Simulation summary

formula  symmetry  system  functional  remark  mean atomic volume [Å^3/atom]  experiment
tetragonal diplatinum silicide  -  under 5 GPa  PET-MAD-S 1.6 (machine-learned potential)  doubtful  15  Pt2Si (I4/mmm) at ambient pressure: volume = 15.49 Å³/atom (diffraction)
ordered Na0.8Li0.2F  #166  -  DFT-r2SCAN  -  11  -
Be3BN3  #194  -  DFT-r2SCAN  -  8  -
ReGaBeO6  #18  -  r2SCAN+rVV10  -  13  -